Simulation summary

Task: estimate the PET-OMAD-S (machine-learned potential) result for cubic ruthenium aluminum germanide Ru₄AlGe₃ (Im3̄m).
Answer: average linear thermal expansion coefficient at 300 K 12.11 ×10⁻⁶ K⁻¹, Grüneisen constant γ at 300 K 2.695, isobaric heat capacity at 300 K 190.80 J/(mol K) and third-law entropy at 298.15 K 243.60 J/(mol K)

Q: What does DFT-LDA give for NaH (Fm-3m) (remark: doubtful)?
A: The average linear thermal expansion coefficient at 300 K is 31.17 ×10⁻⁶ K⁻¹, the Grüneisen constant γ at 300 K is 1.202, the isobaric heat capacity at 300 K is 34.46 J/(mol K) and the third-law entropy at 298.15 K is 36.32 J/(mol K).
Experiment gives it a linear thermal expansion coefficient of 64 10⁻⁶/K (300 to 673 K), a heat capacity of 36.4 J/(mol K) (298.15 K, evaluated compilation) and a standard entropy of 40 J/(mol K) (cubic, 298 K).